Simulation summary

crystal  space group  case  method  remark  highest Γ-point phonon frequency [1/cm]  observed
monoclinic AuAsTe  C2/c  -  PET-OMAD-S (machine-learned potential)  doubtful: it relaxed to a cell whose proportions differ from the given one's by over 8%; without LO-TO splitting  201  -
orthorhombic ZnFeRhO4  Imma  -  r²SCAN+U  without LO-TO splitting  642  -
Pb4CdS3Se2  I4mm  -  PET-OMat-S (machine-learned potential)  without LO-TO splitting  200  -
cubic Sr2Sn  Fm-3m  -  PET-MAD-S 1.6 (machine-learned potential)  without LO-TO splitting  109  -
Ti3Cu  Pm-3n  on the lattice of Ti3Au  GGA-PBEsol  without LO-TO splitting  286  -
monoclinic Cu2CoF9  C2/m  -  r²SCAN+U  has imaginary modes; without LO-TO splitting  629  -
orthorhombic Hf2ZrN  Cmmm  +2.4% strain along [010], no Poisson relaxation  MACE-MPA-0 (machine-learned potential)  without LO-TO splitting  388  -
orthorhombic Na3Ba2CaP2Bi  Amm2  -  r²SCAN  without LO-TO splitting  220  -
monoclinic La2ZnMnO6  -  -  r²SCAN+U  without LO-TO splitting  676  -
TaMo5  P2/m  +2% uniaxial strain along [100], other dimensions held  GGA-PBEsol  doubtful: it relaxed to a cell whose proportions differ from the given one's by over 8%; without LO-TO splitting  266  -
trigonal CsNaPH  P3m1  at a pressure of 1 GPa  r²SCAN  without LO-TO splitting  2252  -
Heusler Co2MnGa  -  +1.6% strain along [110], no Poisson relaxation  HSE  doubtful; without LO-TO splitting  254  Co2MnGa (Fm-3m): highest zone-centre phonon 260 cm⁻¹ (film, room-temperature infrared reflectance and transmittance)
tetragonal CuInTe2  I-42d  strained +5.4% in shear between [110] and [001]  r²SCAN  without LO-TO splitting  172  -
4H-Ag  P63/mmc  -  r²SCAN  without LO-TO splitting  168  -
tetragonal In2GaAsP2  I-4m2  -  DFT-LDA  without LO-TO splitting  337  -
rhombohedral Sr2AgO2Cl  R-3m  -  PET-MAD-S 1.6 (machine-learned potential)  without LO-TO splitting  541  -
tetragonal NbRh2Hg  I4/mmm  -  HSE  without LO-TO splitting  192  -
tetragonal Cs2SrCl4  I4/mmm  at the lattice parameters of Cs2CaCl4  r²SCAN  without LO-TO splitting  336  -
MoZrW2C4  P2/m  -  PET-OMAD-S (machine-learned potential)  without LO-TO splitting  729  -